First-principles data

r²SCAN+U gives AlCrO2 (R-3m) a shear modulus of elasticity of 98 GPa and a modulus of elasticity in tension of 249 GPa. r²SCAN+rVV10 predicts that Na2UO4 (Cmmm) has a shear modulus of elasticity of 30 GPa and a modulus of elasticity in tension of 74 GPa. DFT-PBE predicts that ErFe2B2 (I4/mmm) (no spin) has a shear modulus of elasticity of 82 GPa and a modulus of elasticity in tension of 200 GPa. DFT (r2SCAN) predicts that NbCo (Pm-3m) has a shear modulus of elasticity of 83 GPa and a modulus of elasticity in tension of 219 GPa. DFT (r2SCAN) gives YZnGa (P63mc) a shear modulus of elasticity of 64 GPa and a modulus of elasticity in tension of 152 GPa. DFT-PBE predicts that C15 ScAl2 (Fd-3m) has a shear modulus of elasticity of 69 GPa and a modulus of elasticity in tension of 165 GPa. DFT (r2SCAN) gives ordered Cs0.5Na0.5VO3 (P-1) a shear modulus of elasticity of 11 GPa and a modulus of elasticity in tension of 28 GPa. r²SCAN+rVV10 predicts that BeMnSiTe4 (I-4) has a shear modulus of elasticity of 18 GPa and a modulus of elasticity in tension of 46 GPa. DFT-PBE predicts that Cu2MgSiS4 (Pmn21) has a shear modulus of elasticity of 29 GPa and a modulus of elasticity in tension of 77 GPa. DFT-PBE predicts that Y3Cu5Be2Si5 (Imm2) has a shear modulus of elasticity of 74 GPa and a modulus of elasticity in tension of 183 GPa. DFT (r2SCAN) predicts that filled skutterudite ThRu4P12 has a shear modulus of elasticity of 128 GPa and a modulus of elasticity in tension of 310 GPa. DFT (r2SCAN) gives EuCuSb (P63/mmc) a shear modulus of elasticity of 37 GPa and a modulus of elasticity in tension of 92 GPa. DFT-PBE gives α-quartz silica (P3221) a shear modulus of elasticity of 42.4 GPa and a modulus of elasticity in tension of 88 GPa. Experiment gives it a shear modulus of 44.3 GPa (295 K, Voigt-Reuss-Hill average of measured elastic constants) and a Young's modulus of 76 GPa (quartz, single crystal, whisker, tensile along whisker axis). DFT (r2SCAN) gives NiPt2B2 (P63/mmc) a shear modulus of elasticity of 78 GPa and a modulus of elasticity in tension of 210 GPa. r²SCAN+rVV10 gives HfZrAs2Br2 (Pmm2) a shear modulus of elasticity of 26 GPa and a modulus of elasticity in tension of 63 GPa. DFT (r2SCAN) gives ZrFe2P2 (I4/mmm) (no spin) a shear modulus of elasticity of 134 GPa and a modulus of elasticity in tension of 335 GPa. DFT-PBE predicts that NaAuS (P42/ncm) has a shear modulus of elasticity of 10.4 GPa and a modulus of elasticity in tension of 28 GPa. DFT-PBE predicts that Y2Pd2In (P4/mbm) has a shear modulus of elasticity of 32.7 GPa and a modulus of elasticity in tension of 87 GPa. DFT (r2SCAN) gives GdAgGe (P-62m) a shear modulus of elasticity of 53 GPa and a modulus of elasticity in tension of 132 GPa. DFT (r2SCAN) predicts that PbMgTi2O6 (R-3) (no spin) has a shear modulus of elasticity of 29 GPa and a modulus of elasticity in tension of 71 GPa. DFT (r2SCAN) predicts that Mo2N (I41/amd) has a shear modulus of elasticity of 92.4 GPa and a modulus of elasticity in tension of 253 GPa. In experiments on Mo2N (fcc, Fm-3m), the Young's modulus is 401 GPa (film, nanoindentation). r²SCAN+rVV10 gives Cs3Bi (Fm-3m) a shear modulus of elasticity of 5 GPa and a modulus of elasticity in tension of 14 GPa. DFT (r2SCAN) predicts that Ta2W3C4 (P63/mmc) has a shear modulus of elasticity of 177 GPa and a modulus of elasticity in tension of 453 GPa. DFT (r2SCAN) predicts that lambda-lanthanum borate has a shear modulus of elasticity of 52 GPa and a modulus of elasticity in tension of 134 GPa.